DFT results

tetragonal CmSi2 in I41/amd, #141
functional: r2SCAN meta-GGA
elastic tensor component C11: 125 GPa
elastic tensor component C12: 54.0 GPa
elastic tensor component C13: 74.8 GPa
elastic tensor component C33: 137 GPa
elastic tensor component C44: 38.3 GPa
elastic tensor component C66: 64.1 GPa

monoclinic C12H8O4Pb in C2/c, #15
functional: r2SCAN+rVV10
elastic tensor component C11: 71.4 GPa
elastic tensor component C12: 30.7 GPa
elastic tensor component C13: 14.1 GPa
elastic tensor component C22: 29.4 GPa
elastic tensor component C23: 10.1 GPa
elastic tensor component C33: 26.7 GPa

orthorhombic SrCu2Se2 in Pnma, #62
functional: r2SCAN meta-GGA
elastic tensor component C11: 92.7 GPa
elastic tensor component C12: 43.0 GPa
elastic tensor component C13: 53.1 GPa
elastic tensor component C22: 121 GPa
elastic tensor component C23: 39.8 GPa
elastic tensor component C33: 122 GPa

Sn2OF2 in C2/m
functional: r2SCAN+rVV10
elastic tensor component C44: 19.0 GPa
elastic tensor component C55: 22.1 GPa
elastic tensor component C66: 9.8 GPa
elastic tensor component C15: -11.0 GPa
elastic tensor component C25: -1.9 GPa
elastic tensor component C35: 0.3 GPa

trigonal LaMgZn2Ga2 in P-3m1, #164
functional: r2SCAN meta-GGA
elastic tensor component C11: 154 GPa
elastic tensor component C12: 39.2 GPa
elastic tensor component C13: 35.7 GPa
elastic tensor component C33: 111 GPa
elastic tensor component C44: 38.2 GPa
elastic tensor component C14: 8.1 GPa

rock salt sodium bromide
functional: r2SCAN+rVV10
elastic tensor component C11: 53.5 GPa
elastic tensor component C12: 9.7 GPa
elastic tensor component C44: 11.0 GPa
experiment: C11 40.37 GPa (NaCl type, single crystal, 298 K, adiabatic), C12 9.86 GPa (4.2 K), C44 9.7 GPa (rock-salt, single crystal, 293 K)

orthorhombic ScGaS3 in Pnma, #62
functional: r2SCAN meta-GGA
elastic tensor component C44: 18.6 GPa
elastic tensor component C55: 26.8 GPa
elastic tensor component C66: 20.9 GPa

monoclinic CdBeTe2 in Cm, #8
functional: r2SCAN+rVV10
elastic tensor component C44: 26.8 GPa
elastic tensor component C55: 24.8 GPa
elastic tensor component C66: 17.7 GPa
elastic tensor component C15: 1.7 GPa
elastic tensor component C25: 5.1 GPa
elastic tensor component C35: -8.1 GPa

tetragonal Ba2YWO6 in P42/m, #84
functional: r2SCAN+U
elastic tensor component C11: 228 GPa
elastic tensor component C12: 113 GPa
elastic tensor component C13: 86.9 GPa
elastic tensor component C33: 271 GPa
elastic tensor component C44: 50.1 GPa
elastic tensor component C66: 110 GPa

monoclinic La4CNF2 in P2/m, #10
functional: r2SCAN meta-GGA
elastic tensor component C11: 159 GPa
elastic tensor component C12: 54.7 GPa
elastic tensor component C13: 60.2 GPa
elastic tensor component C22: 160 GPa
elastic tensor component C23: 61.7 GPa
elastic tensor component C33: 106 GPa

triclinic CaCr2F12 in P-1, #2
functional: r2SCAN+U+rVV10
elastic tensor component C24: 0.3 GPa
elastic tensor component C25: 2.8 GPa
elastic tensor component C26: 3.1 GPa
elastic tensor component C34: 2.4 GPa
elastic tensor component C35: -3.0 GPa
elastic tensor component C36: 5.0 GPa

HfNi4Sn in F-43m
functional: r2SCAN meta-GGA
elastic tensor component C11: 270 GPa
elastic tensor component C12: 147 GPa
elastic tensor component C44: 92.0 GPa

tetragonal SmRh2Si2 in I4/mmm, #139
functional: r2SCAN meta-GGA
elastic tensor component C11: 269 GPa
elastic tensor component C12: 132 GPa
elastic tensor component C13: 96.9 GPa
elastic tensor component C33: 246 GPa
elastic tensor component C44: 103 GPa
elastic tensor component C66: 133 GPa

hexagonal NbAu2 in P6/mmm, #191
functional: r2SCAN meta-GGA
elastic tensor component C11: 317 GPa
elastic tensor component C12: 167 GPa
elastic tensor component C13: 100 GPa
elastic tensor component C33: 401 GPa
elastic tensor component C44: 43.3 GPa

triclinic Pr2Mo4O15 in P-1, #2
functional: r2SCAN meta-GGA
elastic tensor component C24: 2.3 GPa
elastic tensor component C25: 3.4 GPa
elastic tensor component C26: -4.6 GPa
elastic tensor component C34: 4.9 GPa
elastic tensor component C35: -0.7 GPa
elastic tensor component C36: -4.5 GPa

orthorhombic barium ferrate(VI) in Pnma, #62
functional: r2SCAN+U
elastic tensor component C11: 94.3 GPa
elastic tensor component C12: 50.1 GPa
elastic tensor component C13: 37.3 GPa
elastic tensor component C22: 78.1 GPa
elastic tensor component C23: 29.8 GPa
elastic tensor component C33: 100 GPa

orthorhombic CaLaPd2Ge4 in Amm2, #38
functional: r2SCAN meta-GGA
elastic tensor component C11: 124 GPa
elastic tensor component C12: 55.4 GPa
elastic tensor component C13: 90.4 GPa
elastic tensor component C22: 112 GPa
elastic tensor component C23: 65.7 GPa
elastic tensor component C33: 138 GPa

monoclinic lithium iron orthosilicate in P21/c, #14
functional: r2SCAN+U
elastic tensor component C46: 8.1 GPa

orthorhombic FeRhPd2Pt2 in Pmc21, #26
functional: r2SCAN meta-GGA
elastic tensor component C44: 64.1 GPa
elastic tensor component C55: 119 GPa
elastic tensor component C66: 121 GPa

monoclinic Sr5MnN5 in C2/m, #12
functional: r2SCAN meta-GGA
elastic tensor component C44: 13.1 GPa
elastic tensor component C55: 25.4 GPa
elastic tensor component C66: 37.4 GPa
elastic tensor component C15: 0.4 GPa
elastic tensor component C25: -3.3 GPa
elastic tensor component C35: 6.4 GPa

trigonal CsHgCl3 in P32, #145
functional: r2SCAN+rVV10
elastic tensor component C11: 28.2 GPa
elastic tensor component C12: 11.4 GPa
elastic tensor component C13: 13.3 GPa
elastic tensor component C33: 27.6 GPa
elastic tensor component C44: 10.0 GPa
elastic tensor component C14: 0.3 GPa

hexagonal Mg4IrPdSi2 in P-6m2, #187
functional: r2SCAN meta-GGA
elastic tensor component C11: 243 GPa
elastic tensor component C12: 103 GPa
elastic tensor component C13: 37.7 GPa
elastic tensor component C33: 145 GPa
elastic tensor component C44: 64.1 GPa

orthorhombic Hf2Al3 in Fdd2, #43
functional: r2SCAN meta-GGA
elastic tensor component C44: 80.3 GPa
elastic tensor component C55: 87.0 GPa
elastic tensor component C66: 46.3 GPa

rhombohedral C21H30AuF6Sb in R3, #146
functional: r2SCAN+rVV10
elastic tensor component C15: 0.8 GPa

tetragonal CaGaN in P4/nmm, #129
functional: r2SCAN meta-GGA
elastic tensor component C11: 148 GPa
elastic tensor component C12: 40.8 GPa
elastic tensor component C13: 40.9 GPa
elastic tensor component C33: 224 GPa
elastic tensor component C44: 53.5 GPa
elastic tensor component C66: 50.1 GPa

triclinic C6H7BrO4 in P-1, #2
functional: r2SCAN+rVV10
elastic tensor component C24: 1.6 GPa
elastic tensor component C25: 1.5 GPa
elastic tensor component C26: 1.6 GPa
elastic tensor component C34: -0.3 GPa
elastic tensor component C35: -1.2 GPa
elastic tensor component C36: 1.2 GPa

RbTbZnTe3 in Cmcm
functional: r2SCAN+rVV10
elastic tensor component C44: 3.7 GPa
elastic tensor component C55: 19.6 GPa
elastic tensor component C66: 17.1 GPa

monoclinic Ag2BiZnF8 in P2/m, #10
functional: r2SCAN meta-GGA
elastic tensor component C44: 11.7 GPa
elastic tensor component C55: 21.4 GPa
elastic tensor component C66: 27.8 GPa
elastic tensor component C15: -6.5 GPa
elastic tensor component C25: 0.7 GPa
elastic tensor component C35: 0.9 GPa

monoclinic C14H13PS in P21, #4
functional: r2SCAN+rVV10
elastic tensor component C44: 6.9 GPa
elastic tensor component C55: 4.1 GPa
elastic tensor component C66: 4.4 GPa
elastic tensor component C15: -2.4 GPa
elastic tensor component C25: 0.7 GPa
elastic tensor component C35: 1.0 GPa

triclinic Ca2NiTe4O10Cl2 in P-1, #2
functional: r2SCAN+U
elastic tensor component C24: 9.3 GPa
elastic tensor component C25: 2.2 GPa
elastic tensor component C26: 3.5 GPa
elastic tensor component C34: 2.0 GPa
elastic tensor component C35: 3.0 GPa
elastic tensor component C36: 2.1 GPa

Pb2ZrTiO6 in R3
functional: r2SCAN meta-GGA
elastic tensor component C11: 211 GPa
elastic tensor component C12: 78.1 GPa
elastic tensor component C13: 32.4 GPa
elastic tensor component C33: 144 GPa
elastic tensor component C44: 16.5 GPa
elastic tensor component C14: -23.2 GPa

orthorhombic NaCuZrTe3 in Pnma, #62
functional: r2SCAN+rVV10
elastic tensor component C44: 17.4 GPa
elastic tensor component C55: 6.0 GPa
elastic tensor component C66: 15.0 GPa